At the r2SCAN+U+rVV10 level, manganese dichloride (P42/mnm) shows an atomic volume of 22 Å3/atom.

At the r2SCAN+rVV10 level, NaNb2S4 (Pmm2) shows an atomic volume of 20 Å3/atom.

According to r2SCAN meta-GGA, CdS2O7 (Pa-3) (no spin) has an atomic volume of 16 Å3/atom.

At the DFT (PBEsol) level, ordered K0.5Na0.5InTe2 (I422) shows an atomic volume of 32 Å3/atom.

At the r2SCAN+U level, NiMnCr2O6 (R3) shows an atomic volume of 10 Å3/atom.

At the r2SCAN+U level, BaCrO2 (Cmcm) shows an atomic volume of 17 Å3/atom.

At the DFT (PBE) level, Cu5Si2S7 (C2) shows an atomic volume of 18 Å3/atom. Measurements on Cu5Si2S7 (Cc) find a volume of 17.54 Å³/atom (diffraction).

According to r2SCAN meta-GGA, Ta2V2CrOs3 (Pm) (spin-restricted) has an atomic volume of 15 Å3/atom.